AgGaSSe (#25), 3/3 SL by hybrid DFT (HSE06) -> arithmetic mean of the Voigt and Reuss shear moduli 21.71 GPa, aggregate Young's modulus Y (VRH) 58.13 GPa, VRH Poisson's ratio 0.339, isotropic aggregate V$_P$ 4.166 km s⁻¹, v$_t$ (polycrystal) 2.056 km s⁻¹, Debye temperature (elastic) 240.5 K
tetragonal zirconium monosulfide (001) on top of tetragonal niobium arsenide (001) by r²SCAN+rVV10 -> shortest interatomic distance across the interface 2.55 Å
Ca$_5$Ga$_6$O$_{14}$ (#36), Mg dopant on a Ga site (Mg$_{\mathrm{Ga}}$), site 8b, x/a = 0.24, y/b = 0.1, z/c = 0.27 by r²SCAN with HSE06 band edges -> (0/-) charge transition level above the VBM 1.51 eV, (0/-) charge transition level below the CBM 3.39 eV
CaFe$_2$PSi (#107) by MACE-MPA-0 (machine-learned potential) -> lowest ω$_{opt}$(Γ) (< 0 if imaginary) 178.1 cm⁻¹
GeI$_2$Y$_2$ (#166) by r²SCAN+rVV10 -> m$_e$* in the ab plane 0.26 m₀, electron m* (∥ c) 11 m₀
CrF$_4$In$_2$ (#139) by r²SCAN+U -> local magnetic moment on Cr 3.01 μB
Sb2O3 (Pccn), interstitial H by r²SCAN with HSE06 band edges -> (+/-) charge transition level above the VBM 2.23 eV, (+/-) charge transition level below the CBM 0.97 eV
BaCaSn$_3$ (#64) by DFT (r2SCAN) -> imaginary part of the interband dielectric function at 3 eV 15, imaginary part of the interband dielectric function at 5 eV 5.9
Ca6RhSb2 (P-62m) by r²SCAN+rVV10 -> V/N 29.1 Å3/atom
Ta3IrGa5 (P-62m) by DFT-PBEsol -> bulk modulus K 180 GPa
epitaxial La2O3 on Si(111) by r²SCAN+rVV10 (remark: not checked against measurements) -> film ε$_∞$,zz (z along the surface normal) 4.30
Al$_2$AsO$_8$Ta (#65) by DFT-PBEsol -> v$_t$ (polycrystal) 4.601 km s⁻¹, Debye temperature (elastic) 713.8 K
spinel Ga$_2$O$_4$Zn, Mg dopant on a Ga site (Mg$_{\mathrm{Ga}}$) by r²SCAN with HSE06 band edges (remark: further charges may be stable) -> (0/-) charge transition level above the VBM 0.95 eV, (0/-) charge transition level below the CBM 3.45 eV
cubic Cl$_3$CsSn (#221) by HSE06+SOC -> S (undoped, τ ∝ 1/DOS, 600 K) 562 μV K⁻¹, S (undoped, τ ∝ 1/DOS, 900 K) 416 μV K⁻¹
HoK$_3$Pr$_2$Te$_6$ (#12) by r²SCAN+rVV10 shifted to the HSE06 gap -> refractive index at 589 nm normal to the ab plane 2.60, refractive index n along [010] at λ = 589 nm 2.95, refractive index at 589 nm for light polarized along a 2.95
Ag$_4$Al$_2$Ba$_3$ (#12) by DFT (r2SCAN) -> C$_{46}$ -5.1 GPa
MoO$_6$Sc$_2$V (#146), 600 K by r²SCAN+U -> cutoff frequency for 50% of the phonon heat transport 87 cm⁻¹, cutoff frequency for 90% of the phonon heat transport 238 cm⁻¹
ZrAuGa (F-43m), +1.5% uniaxial strain along [001] by hybrid DFT (HSE06) -> theoretical minimum direct band gap 0.949 eV
VAu4 (C2/m), +2% biaxial strain in the (100) plane by DFT-PBEsol -> total magnetic moment per atom 0.00 μB per atom [expt.: unstrained VAu4 (I4/m): saturation moment per atom 0.2013 μB (pulsed-field magnetization)]
CuO$_3$V (#8) by r²SCAN shifted to the HSE06 gap -> theoretical energy difference ΔE (absorption onset minus band gap) 0.20 eV, direct absorption edge (α = 10 μm⁻¹) 2.17 eV, α$_{direct}$ at λ = 589 nm 0.00 per μm, ideal solar cell efficiency for a 0.5 μm thick absorber with direct absorption only 17.4 %
HfS$_3$Sr (#12) by DFT (r2SCAN) -> Hf 5d orbital occupancy per atom 2.5, S 3p orbital occupancy per atom 4.9, DOS-weighted average of E − E$_{VBM}$ over occupied S 3p states -2.18 eV
Ga$_2$PSb (#122) by DFT (r2SCAN) (remark: signs depend on the cell's orientation) -> ionic part of the EO coefficient r$_{41}$ -0.61 pm/V, ionic part of the EO coefficient r$_{63}$ -0.68 pm/V
NdCoSb3 (Pbcm) by DFT (r2SCAN) -> total magnetic moment without the 4f contribution 0.00 μB per formula unit
C$_{16}$H$_{13}$ClO$_2$ (#4) by hybrid DFT (HSE06) -> theoretical minimum direct band gap 3.16 eV, theoretical E$_{gap}$ with SO coupling 2.88 eV